[GGA-PBEsol] InGaTe2 [#123]: computed band gap = 0.00 eV
[r²SCAN] Cs3Cu2HgF9 [P-3m1]: computed band gap = 0.00 eV
[r²SCAN] olivine-type NaHoGeO4 (remark: 4f levels left out): computed band gap = 4.38 eV
[HSE] C10H12O2 [#2]: computed band gap = 6.39 eV
[GW (G₀W₀@r²SCAN)] R-Nb2O5 [#12], ε_[010] = -1%, uniaxial: computed band gap = 3.85 eV [expt.: unstrained Nb2O5 (amorphous): band gap 3.4 eV]
[HSEsol] W4Mo3 (110) surface [#12], 8.6 Å thick film: computed band gap = 0.00 eV
[r²SCAN] LiPaGeS4 [#74]: computed band gap = 0.98 eV
[DD-RSH-CAM] Lu2Si2O7 [#227]: computed band gap = 8.80 eV [expt.: Lu2Si2O7 (C2/m): optical gap 7.15 eV (10 K, exciton peak in synchrotron VUV luminescence excitation)]